Calculated properties

monoclinic barium bismuth oxide (#12) | r2SCAN | mean atomic volume 16.6 Å^3/atom [experiment: volume = 16.42 Å³/atom (diffraction)]
Ga5CoCa (#123) | r2SCAN | mean atomic volume 17.1 Å^3/atom
GaIn2Cd3P3Se3 (#8), -0.8% biaxial strain in the (010) plane | PET-OMat-S (machine-learned potential) | mean atomic volume 26.6 Å^3/atom
Ga2Se5 (#12) | r2SCAN+rVV10 | mean atomic volume 24.9 Å^3/atom
AlInBa2 (#38) | r2SCAN | mean atomic volume 38.9 Å^3/atom
GaNb2 (#189) | r2SCAN-L | mean atomic volume 17.3 Å^3/atom
GaScN2 (#160) | HSE06 | mean atomic volume 12.9 Å^3/atom
BaFr2Cl4 (#139) | r2SCAN+SOC | mean atomic volume 45.3 Å^3/atom
SnMgCs2Te4 (#121) | PBEsol | mean atomic volume 37.9 Å^3/atom
Ir3Ni2Ac (#191) | r2SCAN | mean atomic volume 16.7 Å^3/atom
Mg2Y (#227) | r2SCAN | mean atomic volume 26.0 Å^3/atom [experiment: Mg2Y (P63/mmc): volume = 25.65 Å³/atom (diffraction)]
Al2Mg25O28 (#166) | r2SCAN | mean atomic volume 9.5 Å^3/atom